First-principles data

r²SCAN with HSE06 band edges run on ordered TiRhSb₀.₅As₀.₅ in Pm, N_As center, crystallographic site 1a located at 0.25, 0, 0.24 finished: charge-state transition level (3-/4-) referenced to the VBM = 1.15 eV, charge-state transition level (3-/4-) under the CBM = 0.35 eV
r²SCAN+U+rVV10 run on thallium iron chloride (Tl₂FeCl₄) in P2₁ finished: magnetic moment = 0.00 μB per atom
r2SCAN run on InTe₂O₅F in C222₁ finished: elastic constant C11 = 65.5 GPa, elastic constant C12 = 18.4 GPa, elastic constant C13 = 16.0 GPa, elastic constant C22 = 114 GPa, elastic constant C23 = 21.0 GPa, elastic constant C33 = 101 GPa
r²SCAN+U run on CoAlW2O8 in P-1 finished: modulus of elasticity in shear = 80.9 GPa, Young's modulus = 213 GPa, Poisson's ratio σ = 0.32, mass density = 7.68 g/cm^3, bulk modulus B = 190 GPa, universal anisotropy factor A_U = 0.28
HSE06 run on magnesium mercury zinc telluride (MgHg₂Zn₃Te₆) in Pmm2, 3 GPa finished: theoretical bandgap = 1.54 eV
r2SCAN run on intermetallic Ta₃Nb₈Pt₂ in P1̄ finished: theoretical bandgap = 0.00 eV
r²SCAN+rVV10 run on 3R-TaS2 in R3m finished: mean atomic volume = 19.6 Å³/atom [measured: TaS2 (Fmm2): volume = 35.06 Å³/atom (diffraction)]
r2SCAN run on Sr₂CaPdPt₆B₂ in R3̄m finished: real dielectric function ε_1(633 nm) = -7.4, ε″(633 nm) = 16
r²SCAN with HSE06 band edges run on calcium phosphide (Ca₅P₈) in C2/m, C_P center, Wyckoff site 4i, x = 0.45, y = 0, z = 0.34 (remark: further charges may be stable) finished: charge-state transition level (+/-) referenced to the VBM = 0.78 eV, charge-state transition level (+/-) under the CBM = 1.10 eV
r2SCAN run on BaRh2Zn3 in P6/mmm finished: spectral reflectance R(λ) at 450 nm = 49 %, spectral reflectance R(λ) at 550 nm = 45 %, spectral reflectance R(λ) at 633 nm = 49 %, spectral reflectance R(λ) at 650 nm = 49 %
r²SCAN+rVV10 run on AgCuSiTe₃ in Cc finished: magnetic moment = 0.00 μB per atom
r²SCAN+U run on vergasovaite (Cu₃MoO₅(SO₄)) finished: magnetic moment = 0.00 μB per atom